Simulation summary

## Na6TlSb4 (space group C2/c)
r2SCAN+rVV10 results
E_above_hull: 61 meV atom⁻¹
atomisation energy per atom: 2.24 eV per atom
D(EF): 0.06 per eV per atom
bare electronic specific heat coefficient γ: 1.6 mJ/(mol K²)
ρ: 4.37 g/cm3
heat of formation with spin-orbit effects included: -0.394 eV per atom

## In3S2Se2 (space group C2/m)
r2SCAN results
E_above_hull: 54 meV atom⁻¹
atomisation energy per atom: 3.27 eV per atom
D(EF): 0.17 per eV per atom
bare electronic specific heat coefficient γ: 2.87 mJ/(mol K²)
ρ: 5.60 g/cm3

## Al3C3V2W4 (space group C2/c)
r2SCAN results
E_above_hull: 102 meV atom⁻¹
atomisation energy per atom: 6.45 eV per atom
D(EF): 0.65 per eV per atom
bare electronic specific heat coefficient γ: 18.5 mJ/(mol K²)
ρ: 10.36 g/cm3
heat of formation with spin-orbit effects included: -0.196 eV per atom

## Al3CuZr2 (space group Cm)
r2SCAN results
E_above_hull: 50 meV atom⁻¹
atomisation energy per atom: 4.86 eV per atom
D(EF): 0.37 per eV per atom
bare electronic specific heat coefficient γ: 5.16 mJ/(mol K²)
ρ: 5.21 g/cm3

## LaNiC2 (space group Cc)
r2SCAN results
E_above_hull: 15 meV atom⁻¹
atomisation energy per atom: 6.28 eV per atom
D(EF): 0.41 per eV per atom
bare electronic specific heat coefficient γ: 3.84 mJ/(mol K²)
ρ: 6.69 g/cm3
measured: LaNiC2 (Amm2): Sommerfeld coefficient 7.72 mJ/(mol K²) (from 3.5 to 20 K, from the heat capacity, on a polycrystal)

## In2NbTi3 (space group Cmmm)
r2SCAN results
E_above_hull: 0.0 meV atom⁻¹
atomisation energy per atom: 4.44 eV per atom
D(EF): 0.56 per eV per atom
bare electronic specific heat coefficient γ: 7.92 mJ/(mol K²)
ρ: 7.01 g/cm3

## Au8Ca3Sb (space group R3m)
r2SCAN results
E_above_hull: 104 meV atom⁻¹
atomisation energy per atom: 3.57 eV per atom
D(EF): 0.33 per eV per atom
bare electronic specific heat coefficient γ: 9.2 mJ/(mol K²)
ρ: 11.91 g/cm3
heat of formation with spin-orbit effects included: -0.566 eV per atom

## Co3Se8Ta2 (space group Pbam)
r2SCAN results
E_above_hull: 49 meV atom⁻¹
atomisation energy per atom: 4.45 eV per atom
D(EF): 0.20 per eV per atom
bare electronic specific heat coefficient γ: 6.2 mJ/(mol K²)
ρ: 6.91 g/cm3
heat of formation with spin-orbit effects included: -0.578 eV per atom

## Ni10SrY (space group Pmmm)
r2SCAN results
E_above_hull: 21 meV atom⁻¹
atomisation energy per atom: 4.51 eV per atom
D(EF): 0.76 per eV per atom
bare electronic specific heat coefficient γ: 21.6 mJ/(mol K²)
ρ: 7.72 g/cm3

## NiPtY6 (space group Pmc2_1)
r2SCAN results
E_above_hull: 3 meV atom⁻¹
atomisation energy per atom: 4.86 eV per atom
D(EF): 0.91 per eV per atom
bare electronic specific heat coefficient γ: 17.04 mJ/(mol K²)
ρ: 5.96 g/cm3
heat of formation with spin-orbit effects included: -0.475 eV per atom

## GaTiV2 (space group Cmcm)
r2SCAN results
E_above_hull: 53 meV atom⁻¹
atomisation energy per atom: 4.48 eV per atom
D(EF): 0.98 per eV per atom
bare electronic specific heat coefficient γ: 9.24 mJ/(mol K²)
ρ: 6.17 g/cm3

## La4Ni3Pd (space group Pmm2)
r2SCAN results
E_above_hull: 11 meV atom⁻¹
atomisation energy per atom: 4.62 eV per atom
D(EF): 0.72 per eV per atom
bare electronic specific heat coefficient γ: 13.60 mJ/(mol K²)
ρ: 7.42 g/cm3

## BaPtIn (space group C2/m)
r2SCAN results
E_above_hull: 18 meV atom⁻¹
atomisation energy per atom: 4.18 eV per atom
D(EF): 0.63 per eV per atom
bare electronic specific heat coefficient γ: 4.47 mJ/(mol K²)
ρ: 8.46 g/cm3
heat of formation with spin-orbit effects included: -0.782 eV per atom

## B2FeO6Pb (space group R-3)
r2SCAN+U results
E_above_hull: 54 meV atom⁻¹
D(EF): 0.06 per eV per atom
bare electronic specific heat coefficient γ: 1.4 mJ/(mol K²)
ρ: 5.88 g/cm3
heat of formation with spin-orbit effects included: -2.005 eV per atom

## BiPt10Y (space group Pmmm)
r2SCAN results
E_above_hull: 48 meV atom⁻¹
atomisation energy per atom: 5.64 eV per atom
D(EF): 0.68 per eV per atom
bare electronic specific heat coefficient γ: 19.2 mJ/(mol K²)
ρ: 17.12 g/cm3
heat of formation with spin-orbit effects included: -0.321 eV per atom

## AgGa8Zn6 (space group R-3)
r2SCAN results
E_above_hull: 98 meV atom⁻¹
atomisation energy per atom: 2.21 eV per atom
D(EF): 0.33 per eV per atom
bare electronic specific heat coefficient γ: 11.7 mJ/(mol K²)
ρ: 6.90 g/cm3

## RuSeTh2 (space group R-3m)
r2SCAN+rVV10 results
E_above_hull: 0.0 meV atom⁻¹
atomisation energy per atom: 6.71 eV per atom
D(EF): 0.27 per eV per atom
bare electronic specific heat coefficient γ: 2.60 mJ/(mol K²)
ρ: 10.16 g/cm3
heat of formation with spin-orbit effects included: -1.182 eV per atom

## CoHfSnTc (space group F-43m)
r2SCAN results
E_above_hull: 71 meV atom⁻¹
atomisation energy per atom: 5.44 eV per atom
D(EF): 0.02 per eV per atom
bare electronic specific heat coefficient γ: 0.24 mJ/(mol K²)
ρ: 11.8 g/cm3
heat of formation with spin-orbit effects included: -0.287 eV per atom

## Ni2P2Sr (space group I4/mmm)
r2SCAN results
E_above_hull: 0.0 meV atom⁻¹
atomisation energy per atom: 4.45 eV per atom
D(EF): 0.59 per eV per atom
bare electronic specific heat coefficient γ: 6.90 mJ/(mol K²)
ρ: 5.28 g/cm3

## Ag6Zn (space group R-3m)
r2SCAN results
E_above_hull: 39 meV atom⁻¹
atomisation energy per atom: 2.65 eV per atom
D(EF): 0.27 per eV per atom
bare electronic specific heat coefficient γ: 4.48 mJ/(mol K²)
ρ: 10 g/cm3

## LaY2Pd (space group P4/mmm)
r2SCAN results
E_above_hull: 52 meV atom⁻¹
atomisation energy per atom: 4.49 eV per atom
D(EF): 0.59 per eV per atom
bare electronic specific heat coefficient γ: 5.56 mJ/(mol K²)
ρ: 6.24 g/cm3

## AlAuSr (space group P-6m2)
r2SCAN results
E_above_hull: 48 meV atom⁻¹
atomisation energy per atom: 3.57 eV per atom
D(EF): 0.58 per eV per atom
bare electronic specific heat coefficient γ: 4.08 mJ/(mol K²)
ρ: 6.65 g/cm3
heat of formation with spin-orbit effects included: -0.656 eV per atom

## MnRh3Sc2 (space group P-3m1)
r2SCAN results
E_above_hull: 0.0 meV atom⁻¹
atomisation energy per atom: 5.51 eV per atom
D(EF): 0.26 per eV per atom
bare electronic specific heat coefficient γ: 3.66 mJ/(mol K²)
ρ: 8.03 g/cm3

## BaCo2In3 (space group Cmcm)
r2SCAN results
E_above_hull: 233 meV atom⁻¹
atomisation energy per atom: 3.26 eV per atom
D(EF): 0.57 per eV per atom
bare electronic specific heat coefficient γ: 8.04 mJ/(mol K²)
ρ: 7.28 g/cm3